Simulation summary

In experiments on PW (Pnma), the volume is 14.39 Å³/atom (diffraction). When PW [P6₃/mmc] is calculated with DFT (PBEsol), the mean atomic volume is 14.2 Å³ per atom.